According to TPSSh, hexagonal InCaAsO (P6_3mc) has a volume of 21.5 Å³/atom.
According to r²SCAN, triclinic V7Ti2Ga7O32 (P1) has a volume of 9.8 Å³/atom.
At the HSE06 level, tetragonal SnMn3As (P-4m2) shows a volume of 22.6 Å³/atom.
According to PET-OMAD-S (machine-learned potential), hexagonal Cu2SnIn (P-6m2) (1 + 1 superlattice) has a volume of 18.2 Å³/atom.
According to r²SCAN, HfNbBi (C2/m) has a volume of 23.6 Å³/atom.
At the r²SCAN level, Lu6In2O (Fm-3m) shows a volume of 23.1 Å³/atom.
Measurements on C8H6O6Pb (P-1) find a volume of 10.35 Å³/atom (293 K, diffraction). At the r2SCAN+rVV10 level, triclinic C8H6O6Pb (P-1) shows a volume of 9.7 Å³/atom.
According to GGA-PBEsol, tetragonal GaRb2H5 (I4mm) has a volume of 17.4 Å³/atom.
According to r²SCAN, hexagonal BiNi2Sb (P-6m2) has a volume of 18.2 Å³/atom.
According to r²SCAN, orthorhombic GaRhS (Pmn2_1) (-2% uniaxial strain along [010]) has a volume of 16.1 Å³/atom.
According to r²SCAN, orthorhombic Co17MnLa2Ge4Si4 (Fmmm) has a volume of 12.9 Å³/atom.
At the PET-MAD-S 1.6 (machine-learned potential) level, trigonal AlSiSb (P3m1) shows a volume of 26.2 Å³/atom.
At the r²SCAN level, Si5C (P3m1) (-0.8% biaxial strain in the (0001) plane) shows a volume of 16.6 Å³/atom.
According to r²SCAN, Sr2CaPt7Al2 (R-3m) has a volume of 18.9 Å³/atom.
At the r²SCAN level, monoclinic LiSi2O6As (C2/c) shows a volume of 10.9 Å³/atom.
According to r²SCAN, trigonal Al2MgSrSi2 (P-3m1) has a volume of 20.6 Å³/atom.